Calculated properties

crystal  space group  system  experimental value  method  remark  result
MnNi₄Ga₃  R3̄m, rhombohedral  -  -  PBEsol  without LO-TO splitting  highest-frequency Γ mode without LO–TO splitting 250 1/cm
amorphous ZnO-SnO₂-Ga₂O₃ (30.1 mol% SnO₂ and 3.6 mol% Ga₂O₃, balance ZnO)  -  -  -  r2SCAN+rVV10  a learned potential made the glass  300 K min. thermal conductivity (Cahill-Pohl) 0.95 W m-1 K-1; high-temperature k_min from the Cahill model 1.1 W m-1 K-1; longitudinal elastic wave speed 5.04 km s⁻¹; shear sound velocity 2.55 km s⁻¹
CeZr₇O₁₆  P1, triclinic  -  -  r2SCAN  -  ΔE_hull 31 meV per atom; cohesive energy 7.43 eV atom⁻¹; mass density 5.89 g/cm³
MgPt2Ni  Cmmm  +2.25% shear strain between [010] and [100]  -  r2SCAN  -  DOS near E_F (about ±0.2 eV) 0.618 states/eV per atom; mean magnitude of the group velocity on the Fermi surface 4.665 10⁵ m/s; spin polarisation near the Fermi level -46.18 %; maximum spin magnetic moment on a single atom 0.878 μ_B; strain-induced change in total energy 2.441 meV per atom; shear stress τ 2.436 GPa
antiperovskite Sc3InC  Pm-3m  (100) surface, ending in ScIn over Sc2C and, on the other side, ending in Sc2C over ScIn  -  r2SCAN  -  average surface energy 1.58 J/m^2; half the trace of the mean surface stress tensor (tensile positive) 0.9 N/m
SrIrGe₂Si  I4mm, tetragonal  -  -  r2SCAN  -  shear modulus of elasticity 50.3 GPa; Young's modulus 129 GPa; Poisson coefficient 0.28; mass density 7.68 g/cm³; bulk modulus of elasticity 97.8 GPa; universal anisotropy index A^U 0.02
ZrW2O8  P-3m1  -  ZrW2O8 (P213): band gap = 4.0 eV; ZrW2O8 (P213): band gap = 4.0 eV (powder)  HSE06  -  theoretical lowest direct bandgap 5.10 eV; theoretical electronic band gap E_g with SOC included 4.97 eV; theoretical lowest direct energy gap with spin–orbit effects 4.97 eV
2H-TaS₂  P6₃/mmc, hexagonal  -  -  HSE06  -  magnitude of the largest Ta magnetic moment within atomic spheres 0.37 μ_B
B-type Y₂O₃(010) surface  -  Y₂O₃ termination above Y₂O₃  Y2O3 (monoclinic, C2/m): mean surface energy = 2.78 J/m² (surface enthalpy)  r2SCAN  -  E_surf 1.62 J/m^2
HgAsP  Cm, monoclinic  -  -  r2SCAN+rVV10  -  second-order elastic constant C46 1.6 GPa
Sr₄CmTi₅O₁₅  C2/m, monoclinic  -  -  r2SCAN+U  -  plasma energy ħω_p 1.82 eV; v_F,rms 3.21 ×10⁵ m/s; electrical resistivity times electron MFP 50.4 ×10⁻¹⁶ Ω m²; lowest plasma frequency ω_p 1.76 eV; ħω_p (max) 1.90 eV; resistivity × MFP along the best axis 46.9 ×10⁻¹⁶ Ω m²
Y₁₂Pd₆In  Im3̄, cubic  -  -  r2SCAN  -  reflectance at 450 nm 55 %; reflectance at 550 nm 54 %; reflectance at 633 nm 56 %; reflectance at 650 nm 56 %
Fe₄Al₃  -  thin (001)-oriented layer, ≈10-Å-thick layer, film plane {100} in the underlying cubic frame, outermost Al exchanged for In  -  HISS  -  theoretical VBM–CBM gap 0.00 eV
Zn₂Si₂SbAs₃  C2, monoclinic  holes  -  HSE06+SOC  -  maximum S²σ/τ at room temperature for abs(S) ≥ 100 μV/K 6.1 ×10¹⁰ W/(m K² s); maximum S²σ/τ at 600 K for abs(S) ≥ 100 μV/K 25 ×10¹⁰ W/(m K² s)
RaPdO₃  P6₃mc, hexagonal  neutral missing Pd atom, 30-atom supercell, elemental reference states  -  LDA  doubtful: it includes the strain energy of another functional's geometry  E_form 5.21 eV
GeSiTe₃  C2/m, monoclinic  -  -  GLLB-SC  -  electronic band gap (DFT, GLLB-SC) 0.40 eV
NaCuMg₂F₈  Cmmm, orthorhombic  -  -  HSE06  -  theoretical lowest direct bandgap 3.43 eV
Ca2GeSe4  Pnma  -  -  r2SCAN+rVV10  -  second-order elastic constant C11 45.5 GPa; second-order elastic constant C12 31.3 GPa; second-order elastic constant C13 26.0 GPa; second-order elastic constant C22 58.0 GPa; second-order elastic constant C23 30.3 GPa; second-order elastic constant C33 78.3 GPa
ZnTl₃AsSe₄  P1, triclinic  under biaxial strain of -1% in the (001) plane  -  CHGNet 0.3.0 (machine-learned potential)  doubtful: it relaxed to a cell whose proportions differ from the given one's by over 8%  strain-induced change in total energy 0.149 meV per atom; ⟨σ_∥⟩ (tension positive) -0.094 GPa
BaLaAlO4  P212121  at 300 K  -  r2SCAN  -  median phonon mean free path for heat conduction 24 nm; median group velocity of heat-carrying phonons 2.5 km s⁻¹; median relaxation time τ of the heat carriers 7.7 ps
Tm₂Ti₂O₇  Fd3̄m, cubic  -  -  r2SCAN  4f levels left out  theoretical lowest direct bandgap 3.21 eV
YNiLiSi₂  I4̄m2, tetragonal  -  -  HSE06  -  bulk modulus K 103 GPa
RbSn2Cl5  I4/mcm  -  -  r2SCAN+rVV10  -  electron band mass 0.56 mₑ
CsBCl₃  Pnnm, orthorhombic  -  -  r2SCAN+SOC  -  valence-band spin splitting Δ_v 0.00 meV; coefficient α of the SOC-induced valence-band spin splitting 0.00 eV Å; SOC-induced conduction-band spin splitting 0.00 meV; spin-splitting coefficient α_CB 0.00 eV Å